With r²SCAN, we obtain for Ba3Sn5 [Fdd2] an atomic volume of 37.9 Å^3/atom. Measurements on Ba3Sn5 (Cmcm) find a volume of 34.51 Å³/atom (diffraction).
Calculations on Rh₁₂GaB₆ [Im3̄] with r²SCAN yield an atomic volume of 11.5 Å^3/atom.
Calculations on Sr₃Sb₂P [P6̄2m] with PET-MAD-S 1.6 (machine-learned potential) yield an atomic volume of 34.2 Å^3/atom.
With r²SCAN, we obtain for ordered In₀.₅Ga₀.₅P₀.₅Sb₀.₅ [Pmm2] ((100) biaxial strain, ε = +2%) an atomic volume of 28.0 Å^3/atom.
With GGA-PBEsol, we obtain for KH2N [Cm] an atomic volume of 13.4 Å^3/atom. As measured, KH2N (P21/m) has a volume of 13.86 Å³/atom (diffraction).
With SevenNet-0 (machine-learned potential), we obtain for KGaC₂O₆ [R3̄] an atomic volume of 12.4 Å^3/atom.
With r²SCAN, we obtain for SrPdAuSn₂ [P4/nmm] an atomic volume of 24.1 Å^3/atom.
With MACE-MPA-0 (machine-learned potential), we obtain for L12-ordered Fe₃Pt ((111) biaxial strain, ε = -3%) an atomic volume of 12.6 Å^3/atom. Experiment gives unstrained Fe3Pt (Pm-3m) a volume of 14.49 Å³/atom (diffraction).
Calculations on C₁₆H₄Cl₄N₄ [P1̄] ((010) biaxial strain, ε = +1%) with PET-OMAD-S+D3(BJ) (machine-learned potential) (remark: doubtful: it relaxed to a cell whose proportions differ from the given one's by over 8%) yield an atomic volume of 12.3 Å^3/atom. In the lab, unstrained C16H4Cl4N4 (P-1) shows a volume of 12.89 Å³/atom (296 K, diffraction).
With GGA-PBEsol, we obtain for zinc aluminum selenide [P4̄2m] an atomic volume of 23.3 Å^3/atom. In experiments on ZnAl2Se4 (I-4), the volume is 23.58 Å³/atom (diffraction).
Calculations on Ta₂MoSi₂ [P4/mbm] with GGA-PBEsol yield an atomic volume of 15.0 Å^3/atom.
Calculations on SrPtSn [C2/m] with r²SCAN yield an atomic volume of 26.7 Å^3/atom. In experiments on SrPtSn (Pnma), the volume is 23.97 Å³/atom (diffraction).
Calculations on carbon ditelluride [Pa3̄] with r²SCAN+rVV10 yield an atomic volume of 20.5 Å^3/atom.
Calculations on MoW₂Se₃Te₃ [P3m1] (at 3 GPa) with rev-vdW-DF2 yield an atomic volume of 21.7 Å^3/atom.
With HSE06+D3(BJ), we obtain for Ta4Se3S5 [Cm] an atomic volume of 18.8 Å^3/atom.
With HSE, we obtain for SnSiO4 [F-43m] an atomic volume of 22.1 Å^3/atom.
Calculations on C₁₁H₁₀BN₂F₃ [P1] with r²SCAN+rVV10 yield an atomic volume of 9.9 Å^3/atom.
Calculations on Ag₆InSn [P6̄m2] with MACE-MPA-0 (machine-learned potential) yield an atomic volume of 19.3 Å^3/atom.
With MACE-MPA-0 (machine-learned potential), we obtain for BaMn2NP [Cmcm] (remark: not the ground state) an atomic volume of 15.9 Å^3/atom.
Calculations on CdSn₂F₆·6H₂O [P1̄] with r²SCAN+rVV10 yield an atomic volume of 11.0 Å^3/atom.
With rev-vdW-DF2, we obtain for TaMo₃Se₇Te [P3m1] an atomic volume of 21.4 Å^3/atom.
With r²SCAN, we obtain for In₂AlN₂ [P4̄] an atomic volume of 15.4 Å^3/atom.
With r²SCAN+rVV10, we obtain for ordered GaP₀.₂₅As₀.₅Sb₀.₂₅ [I4̄] an atomic volume of 23.2 Å^3/atom.
Calculations on SrCuTeF [P4/nmm] with AM05 yield an atomic volume of 20.3 Å^3/atom.
With optB86b-vdW, we obtain for Ir2CdGa [P4/mmm] an atomic volume of 15.3 Å^3/atom.
Calculations on π-tin monosulfide with r²SCAN+rVV10 yield an atomic volume of 25.1 Å^3/atom. Experiment gives SnS (Pnma) a volume of 24.19 Å³/atom (diffraction).
Calculations on Bi7ScV24O72 [C2] with r²SCAN yield an atomic volume of 15.1 Å^3/atom.
With r²SCAN, we obtain for orthorhombic scandium molybdate an atomic volume of 18.2 Å^3/atom.
With r²SCAN+rVV10, we obtain for Zn3PBr2Cl [Pm] an atomic volume of 25.1 Å^3/atom.
Calculations on Ga₄N₃As [P3m1] with r²SCAN yield an atomic volume of 13.8 Å^3/atom.
With r²SCAN+U+rVV10, we obtain for Rb₃LiV₂Cl₉ [C2/m] an atomic volume of 24.1 Å^3/atom.
Calculations on Pt2SSe [P-4m2] (-2% uniaxial strain along [110]) with SG4 yield an atomic volume of 19.6 Å^3/atom.